According to r2SCAN+rVV10, Sn3SeS3 (space group P2_1/m) has a mean Bader charge on tin atoms of 1.18 e, a mean Bader charge on selenium atoms of -0.84 e and a mean Bader charge on sulfur atoms of -0.90 e.
According to HSE06, LaCuS2 (space group P3m1) (at a pressure of 2 GPa) has a computed bandgap energy of 2.48 eV.
At the G0W0+BSE level, RuO4 (space group C2/c) ((001) biaxial strain, ε = -1%) shows a spectral position of the lowest-energy bright exciton of 3.771 eV.
According to r2SCAN+rVV10, Fm-3m KBr(100) on P-3m1 MgBr2(0001) has a work of separation (WoS) of 0.170 J/m2, a d_min (film–substrate) of 3.72 Å and a dipole-induced potential shift at the interface of 0.0664 eV.
At the HSE06 level, Tl4HgU3O12 (space group Im-3m) shows a computed Eg^SOC of 2.66 eV.
According to HSE06 + spin-orbit coupling, valence-band holes in Li2PdO2 (space group Immm) has a thermoelectric power at 600 K and a carrier density of 1e+18 cm⁻³ of 808 μV K⁻¹, a thermoelectric power at 600 K and a carrier density of 1e+19 cm⁻³ of 610 μV K⁻¹, a thermoelectric power at 600 K and a carrier density of 1e+20 cm⁻³ of 412 μV K⁻¹ and a thermoelectric power at 600 K and a carrier density of 1e+21 cm⁻³ of 221 μV K⁻¹.
According to r2SCAN, Rb2MoO3(SeO3) (space group Pnma) has a bulk modulus B0 of 26 GPa.
According to r2SCAN, ThFe2SiC (space group Cmcm) has a ρ of 8.57 g/cc, a ΔE vs. competing phases of -34 meV/atom, an E_coh per atom of 5.94 eV atom⁻¹ and a density of states at the Fermi level of 0.14 per eV per atom.
At the r2SCAN level, Hf2FePtSb2 (space group I-42d) shows a computed bandgap energy of 1.30 eV.
According to r2SCAN+rVV10, AlTe (space group P6_3/mmc) (at T = 600 K) has an intragranular κ_lat along the a axis (grain size 100 nm) of 6.5 W/m·K, a phonon thermal conductivity in the b direction inside one 100 nm grain of 6.5 W/m·K and a lattice thermal conductivity κL of an individual 100 nm crystallite along the c axis of 0.50 W/m·K.
When C48H20Cl4 (P-1) at ambient pressure is measured, the volume is 10.75 Å³/atom (200 K, diffraction). At the r2SCAN+D3(BJ) level, C48H20Cl4 (space group P-1) (at a pressure of 2 GPa) shows an atomic volume of 9.2 A^3/atom.
According to r2SCAN, NiGa2S4 (space group C2) has an average second-order on-site IFC of Ni atoms of 134 N/m, an average second-order on-site IFC of Ga atoms of 179 N/m and an average second-order on-site IFC of S atoms of 151 N/m.
According to r2SCAN, SrCaLaBiO6 (space group Pc) has a per-atom electron population of the occupied Bi(6p) states of 1.1, an occupied Bi 6p band center relative to the valence band maximum of -3.35 eV, a per-atom electron population of the occupied O(2p) states of 5.1 and an occupied O 2p band center relative to the valence band maximum of -1.26 eV.
At the r2SCAN's bands fitted to HSE06's (with spin-orbit coupling) level, RbZr2N3 (space group P-3m1) (temperature: 300, bands: hse06, carriers: electrons, doping: 19) shows a HSE06+SOC band gap of the bands used of 2.48 eV.
At the r2SCAN+rVV10 level, LaHCl2 (space group R3m) shows a per-atom electron population of the occupied La(5d) states of 1.7, a per-atom electron population of the occupied La(4f) states of 0.2, an occupied La 4f band center relative to the valence band maximum of -0.80 eV, a per-atom electron population of the occupied H(1s) states of 1.1, an occupied H 1s band center relative to the valence band maximum of -0.64 eV and a per-atom electron population of the occupied Cl(3p) states of 5.4.
At the r2SCAN level, LaAuZnAl2 (space group I-4m2) shows an interband contribution to ε2 at 0.5 eV of 48, an interband contribution to ε2 at 0.75 eV of 26, an interband contribution to ε2 at 1 eV of 21, an interband contribution to ε2 at 1.25 eV of 21, an interband contribution to ε2 at 1.5 eV of 16 and an interband contribution to ε2 at 2 eV of 21.
At the phonons alone in r2SCAN, at 300 K level, Ti7B10N2 (space group R-3m) (spin-orbit: if heavy) shows a ρph(300 K) of 28.49 μΩ·cm and a r2SCAN electron mean free path at room temperature, including any spin-orbit correction of 6.5 nm.
According to r2SCAN+rVV10, CaN2Br2 (space group C2/m) has an effective electron mass in the a direction of 0.73 mₑ, an electron mass parallel to the b-axis of 1.0 mₑ and a conduction-band effective mass normal to the (001) plane of 3.1 mₑ.
When In0.8Ga0.2As (alloy, zinc blende, F-43m) is measured, the band gap is 0.55 eV (film, 77 K, photoluminescence). According to HSEsol, a (100) slab of In4GaAs5 (space group I-4) (9.5 Å thick) has a computed min. direct gap of 1.372 eV.
According to r2SCAN with hybrid band edges, a-Al2O3 on top of InAs (remark: a learned potential made the glass; this method failed its lab check) has a ΔEc (insulator minus the semiconductor) of 3.353 eV and a ΔEv (barrier for holes from the semiconductor into the insulator) of 3.661 eV.
According to HISS, Sc6Bi2SbS3 (space group C2/m) (uniaxial strain ε = -0.8% along [010]) has an electronic density of states near the Fermi level (within about 0.4 eV) of 0.355 states/eV per atom, a ΔE vs. the undeformed cell of 0.487 meV/atom and a σ_uniaxial (tensile > 0) of -0.932 GPa.
According to r2SCAN, a (13-44) slab of LiSbS2 (space group R-3) (top layer 0.333333 Li (out of LiSbS2), then Li0.666667SbS2 (out of LiSbS2) and LiSbS2, from the bulk band edges) has a VBM depth below vacuum of 5.30 eV.
According to r2SCAN, Sr2Cu5Si3 (space group Ibam) has an interband contribution to ε2 at 3 eV of 7.3 and an interband contribution to ε2 at 5 eV of 6.9.
When Bi2O2Se (I4/mmm) is measured, the surface ionisation energy is 5.1 eV (n-type, valence band level). At the r2SCAN level, a (101) slab of Bi2O2Se (space group I4/mmm) (top layer Bi, then O, from the bulk band edges) shows a VBM depth below vacuum of 4.33 eV.
According to r2SCAN, Rb2TeS2 (space group Cmc2_1) ((001) biaxial strain, ε = +2%) has a lattice parameter a of 7.875 Å, a cell length b of 11.02 Å, a c-axis length of 7.828 Å, a ρ of 3.548 g/cc, a nearest-neighbor distance averaged over all atoms of 2.836 Å and a smallest first-neighbour distance of rubidium of 3.441 Å.
At the PBE0 level, a substitutional Sc impurity at the Hf site complexed with a substitutional Si impurity at the Hf site (Sc_Hf–Si_Hf) in monoclinic HfO2 (space group P2_1/c) (remark: the host may rearrange around Sc_Hf–Si_Hf(+1)) shows a (2+/+) level relative to the valence band maximum of 0.58 eV and a (+/0) level relative to the valence band maximum of 0.80 eV.
According to r2SCAN, Tb5DyN6 (space group C2/m) has a per-atom electron population of the occupied Tb(5d) states of 1.5, an occupied Tb 5d band center relative to the valence band maximum of -2.01 eV, a per-atom electron population of the occupied Dy(5d) states of 1.4, an occupied Dy 5d band center relative to the valence band maximum of -2.00 eV, a per-atom electron population of the occupied N(2p) states of 4.1 and an occupied N 2p band center relative to the valence band maximum of -1.81 eV.
According to r2SCAN+rVV10, Pt3Au3Te8 (space group R-3m) has an interband contribution to ε2 at 3 eV of 12 and an interband contribution to ε2 at 5 eV of 9.2.
At the r2SCAN+rVV10 level, P21/c GeS2(001) on P42/mnm GeO2(110) shows a work of separation (WoS) of 0.26 J/m2, a d_min (film–substrate) of 2.88 Å and a dipole-induced potential shift at the interface of -0.20 eV.
At the LAK level, Sc2Cu2Sn (space group P4/mbm) shows a computed bandgap energy of 0.00 eV.
According to r2SCAN, Gd3ONTe2 (space group Pnma) has a mean Bader charge on gadolinium atoms of 1.89 e, a mean Bader charge on oxygen atoms of -1.37 e, a mean Bader charge on nitrogen atoms of -1.74 e and a mean Bader charge on tellurium atoms of -1.29 e.
According to LDA, Hf4C3N (space group Cmmm) has an electronic density of states near the Fermi level (within about 0.2 eV) of 0.169 states/eV per atom.